C8H5BrN2S (P-1, 34 atoms per cell, 291 K, diffraction) by measurement -> cell volume 422 Å³
GdSi2Pt2 (P4/nmm, 10 atoms per cell, diffraction) by measurement -> cell volume 172 Å³
CuAl2O4 (Fd-3m, 56 atoms per cell, powder X-ray diffraction at room temperature) by measurement -> cell volume 528 Å³
La4Se3O4 (Amm2, 22 atoms per cell, 298 K, diffraction) by measurement -> cell volume 462 Å³
TaCu3Se4 (P-43m, Z = 1, powder, X-ray diffraction) by measurement -> cell volume 182 Å³
CuH5C5N4 (Pca21, Z = 4, 298 K, diffraction) by measurement -> cell volume 650 Å³
YbAuIn (P-62m, Z = 3) by measurement -> cell volume 208 Å³
SmSi3Pt5 (P63/m, 54 atoms per cell, diffraction) by measurement -> cell volume 869 Å³